Within DFT (PBEsol), Mn4FePtPd4 in No. 99 (remark: not the ground state) is found to have an average volume per atom of 14.1 A^3/atom.
Within vdW-DF2, SnV2S5Te in P3m1 (+1% biaxial strain in the (0001) plane) is found to have an average volume per atom of 23.3 A^3/atom.
Measurements on Sr2Pt2Cd (Immm) find a volume of 24.86 Å³/atom (293 K, diffraction). Within DFT (PBEsol), Sr2Pt2Cd in Immm is found to have an average volume per atom of 24.1 A^3/atom.
Within HSE06 hybrid DFT, Mg2ZnO3 in No. 71 is found to have an average volume per atom of 10.6 A^3/atom.